DFT results

[PBEsol] Nb (niobium) [Im-3m], at 1.5 GPa: volume per atom = 17.4 Å3/atom; vs measured: Nb (Im-3m) at ambient pressure: volume = 18.07 Å³/atom (diffraction)
[r²SCAN] Li2SrEuF6 [R32]: calculated bandgap = 1.88 eV
[r²SCAN+rVV10, for the best-conducting or the mean polarisation] F2 O2 Re1 [P4/mmm]: ħω_p of the lowest plasmon (most conductive polarisation or polarisation average) = 2.14 eV
[PBE] B1 C2 N1 [P2221]: calculated bandgap = 2.12 eV; vs measured: B1 C2 N1 (phase not stated): band gap = 2.0 eV
[PBEsol] ordered Mg0.5Hg0.5S [P-4m2], -2% biaxial strain in the (001) plane: incompressibility = 62 GPa
[r²SCAN] monazite terbium phosphate: volume per atom = 11.4 Å3/atom; vs measured: TbPO4 (I41/amd): volume = 12.18 Å³/atom (diffraction)
[PBEsol] Pd1 Pt1 Sn2 [P-3m1]: line resistivity at 8 nm linewidth and 300 K (square cross-section) = 15.8 micro-ohm cm
[PBE+SOC] YNiSb [F-43m], at 1 GPa: calculated minimum direct band gap = 1.231 eV
[MACE-MPA-0 (machine-learned potential)] WRhCo2 [P4/mmm]: volume per atom = 12.7 Å3/atom
[r²SCAN+rVV10] Ba3TiS5 [I4/mcm]: decomposition energy for release of solid S = 1.90 eV per S atom, first-step mass loss due to S release = 5.2 %
[PBE+D3(BJ)] C [Fd-3m], (111) surface, 4.1 Å film, hydrogen-capped (remark: doubtful: it includes the strain energy of another functional's geometry): γ (relative to bulk and molecular H2) = -0.698 J m-2
[r²SCAN] C1 Cr3 Ge1 [Cmcm], no spin: shear modulus = 99 GPa, modulus of elasticity in tension = 259 GPa
[r²SCAN] Al1 B4 Sr1 [P6/mmm]: formation enthalpy = -0.03 eV atom⁻¹
[r²SCAN] cubic magnesium hexafluorozirconate: magnetization M = 0.00 μ_B/atom
[r²SCAN] Fe2 Ga2 N5 Ti1 [P1]: largest atomic magnetic moment = 3.36 μ_B, saturation magnetic polarisation J_s = 0.00 T, E(lowest non-FM order) − E(FM) = -181 meV per magnetic atom
[GLLB-SC] ordered LiNb0.5Ta0.5O3 [R3]: calculated bandgap = 6.77 eV
[r²SCAN] Al1 Cd1 Ga1 Te4 [I-4]: ρ_calc = 5.23 g/cm^3, energy relative to competing phases = 19 meV atom⁻¹, E_coh = 2.88 eV atom⁻¹
[r²SCAN+U] Mn2O3 [Cc]: ρ_calc = 5.06 g/cm^3, energy relative to competing phases = 57 meV atom⁻¹; vs measured: Mn2O3 (bixbyite, Tl2O3 type, Ia-3): density = 5.032 g/cm³ (298 K, X-ray density)
[r²SCAN] BaSiO3 [P212121]: ρ_calc = 4.41 g/cm^3, energy relative to competing phases = 15 meV atom⁻¹, E_coh = 6.27 eV atom⁻¹; vs measured: density = 4.4 g/cm³
[r²SCAN+rVV10] Cl3 Cs1 Cu2 [Cmcm]: volume per atom = 24.6 Å3/atom; vs measured: volume = 26.32 Å³/atom (diffraction)
[r²SCAN] HfRh3 [Pm-3m]: ρ_calc = 13.47 g/cm^3, E_coh = 6.45 eV atom⁻¹, DOS at the Fermi level = 0.80 per eV per atom
[PBEsol] Ho3InN [Pm-3m]: average linear CTE at 300 K from full quasi-harmonic PBEsol calculations = 9.0 10⁻⁶/K, PBEsol percentage of the other modes' thermal expansion cancelled at 300 K by phonons that stiffen on expansion = 0.0 %
[r²SCAN+rVV10] BN (boron nitride) [P-6m2], at 1.5 GPa: calculated bandgap = 4.87 eV; vs measured: BN (P-6m2) at ambient pressure: optical gap = 6.04 eV (deep-UV cryogenic micro-photoluminescence of the exciton)
[r²SCAN] ZnIn2Se4 (zinc indium selenide) [P63mc]: electron effective mass m* = 0.11 mₑ